{"formula": "YFr₃F₇", "sg": "Cm", "xc": "DFT-HSE06", "calculated band gap [eV]": 2.9}
{"formula": "CH₃N₃O₂Se", "sg": "P-1", "case": "under biaxial strain of +1.6% in the (010) plane", "xc": "HISS", "calculated band gap [eV]": 5.9}
{"formula": "K₃RbCl₄", "sg": "Pm-3m", "xc": "DFT-HSE06", "calculated band gap [eV]": 6.5}
{"formula": "InZnPS", "sg": "R3m", "xc": "DFT-HSE06", "calculated band gap [eV]": 1.7}
{"formula": "AlN", "sg": "F-43m", "case": "+3% biaxial strain in the (001) plane, other dimensions held", "xc": "DFT-PBEsol", "calculated band gap [eV]": 3.0, "measured": "unstrained AlN (zincblende, F-43m): band gap = 5.34 eV"}
{"formula": "ZnCd₂Mg₂S₅", "sg": "P1", "case": "P1-ordered, unlike-pair fraction 60%", "xc": "sX-LDA", "calculated band gap [eV]": 2.6}
{"formula": "Li2PbSnCl8", "sg": "P-1", "xc": "r²SCAN+rVV10", "calculated band gap [eV]": 2.8}
{"formula": "GaSbO₄ (gallium antimonate)", "sg": "P2₁/c", "xc": "DFT-HSE06", "calculated band gap [eV]": 3.1}
{"formula": "GaAuY", "sg": "P6₃/mmc", "xc": "DFT-r2SCAN", "calculated band gap [eV]": 0.0}
{"formula": "Al₄PSb₃", "sg": "Amm2", "xc": "DFT (LDA)", "calculated band gap [eV]": 0.3}
{"formula": "Al₃Sr₂Si", "sg": "Pmm2", "xc": "DFT-r2SCAN", "calculated band gap [eV]": 0.0}
{"formula": "Al₅As₃Sb₂", "sg": "R3m", "case": "lattice parameters set to Ga₅As₃Sb₂ values", "xc": "AM05", "calculated band gap [eV]": 0.6}
{"formula": "NaAsS₂", "sg": "Cc", "xc": "DFT-HSE06", "calculated band gap [eV]": 2.3, "measured": "NaAsS2 (P21/c): band gap = 2.23 eV"}
{"formula": "TaSeS", "sg": "R-3m", "xc": "SCAN", "calculated band gap [eV]": 0.0, "measured": "TaSeS (1T, P-3m1): band gap = 0 eV (a metal, no gap)"}
{"formula": "Zn₉Mg₃Cs₈Te₁₆", "sg": "P2", "xc": "DFT-r2SCAN", "calculated band gap [eV]": 2.4}
{"formula": "WCuCa₂O₆", "sg": "C2/m", "case": "lattice parameters set to Sr₂CuWO₆ values", "xc": "DFT-PBEsol", "remark": "doubtful: the gap is so narrow that the bands may be crossed or inverted", "calculated band gap [eV]": 0.0}